{"formula": "Cu2Zn2Ge", "sg": "P-3m1", "xc": "HSE06 hybrid DFT", "volume per atom [A^3/atom]": 14.9}
{"formula": "ScInW2N6", "sg": "Pm", "case": "-3% biaxial strain in the (100) plane", "xc": "HSEsol", "volume per atom [A^3/atom]": 13.5}
{"formula": "Cu₆Se₂S", "sg": "C2/m", "xc": "r2SCAN meta-GGA", "volume per atom [A^3/atom]": 17.2}
{"formula": "calcium tungstate", "sg": "R-3m", "xc": "DFT (PBEsol)", "volume per atom [A^3/atom]": 11.1, "measured": "CaWO4 (I41/a): volume = 13.03 Å³/atom (diffraction)"}
{"formula": "Mg2Pt2ZnIn", "sg": "P-4m2", "xc": "MS-PBEl", "volume per atom [A^3/atom]": 19.9}
{"formula": "Hf₂Ti₂Se₅S₃", "sg": "P1", "xc": "rVV10", "volume per atom [A^3/atom]": 23.2}
{"formula": "Hg2MgSTe2", "sg": "I-4m2", "xc": "DFT-LDA", "volume per atom [A^3/atom]": 29.9}
{"formula": "RbAgSnBi₂", "sg": "P-3m1", "xc": "r2SCAN meta-GGA", "volume per atom [A^3/atom]": 35.5}
{"formula": "KHI2", "sg": "I4/mcm", "xc": "AM05", "volume per atom [A^3/atom]": 36.5}
{"formula": "bismuth manganite", "sg": "C2/c", "xc": "optB86b-vdW", "volume per atom [A^3/atom]": 12.1}
{"formula": "NbFe₄Pd", "sg": "F-43m", "xc": "r2SCAN meta-GGA", "volume per atom [A^3/atom]": 13.2}
{"formula": "BaPd₄SbAs₂", "sg": "P4/mmm", "xc": "r2SCAN meta-GGA", "volume per atom [A^3/atom]": 20.5}
{"formula": "CaPt₅", "sg": "P6/mmm", "xc": "r2SCAN meta-GGA", "volume per atom [A^3/atom]": 18.1}
{"formula": "TaSbO₄", "sg": "Cmc2₁", "xc": "r2SCAN meta-GGA", "volume per atom [A^3/atom]": 13.8, "measured": "TaSbO4 (Pnna): volume = 13.37 Å³/atom (diffraction)"}
{"formula": "ScZrLiZn", "sg": "P4mm", "xc": "r2SCAN meta-GGA", "volume per atom [A^3/atom]": 19.3}
{"formula": "Zr₆IrSb₂", "sg": "P-62m", "case": "+1.2% biaxial strain in the (0001) plane", "xc": "r2SCAN meta-GGA", "volume per atom [A^3/atom]": 22.2}
{"formula": "ZrNbW₄Cr₂N₄", "sg": "I4mm", "case": "-1.2% uniaxial strain along [001]", "xc": "DFT (PBEsol)", "volume per atom [A^3/atom]": 11.5}
{"formula": "HfNbPtS₆", "sg": "P3m1", "xc": "rVV10", "volume per atom [A^3/atom]": 20.8}
{"formula": "Au", "sg": "R-3m", "xc": "r2SCAN meta-GGA", "volume per atom [A^3/atom]": 17.6, "measured": "Au (Fm-3m): volume = 16.88 Å³/atom (293 K, diffraction)"}
{"formula": "NaSr₇Ge₈O₂₄", "sg": "Pm-3m", "xc": "r2SCAN meta-GGA", "volume per atom [A^3/atom]": 10.9}
{"formula": "Ag₄Zn₂Ga", "sg": "Cmmm", "xc": "HSE06 hybrid DFT", "volume per atom [A^3/atom]": 17.6}
{"formula": "KNa₂YCl₆", "sg": "R-3", "xc": "PET-MAD-S 1.6+D3(BJ) (machine-learned potential)", "volume per atom [A^3/atom]": 28.7}
{"formula": "magnesium metaborate", "sg": "Pbcn", "xc": "r²SCAN+rVV10", "volume per atom [A^3/atom]": 9.6}
{"formula": "antiperovskite Sr3SbN", "sg": "Pm-3m", "xc": "r²SCAN+rVV10", "volume per atom [A^3/atom]": 27.5}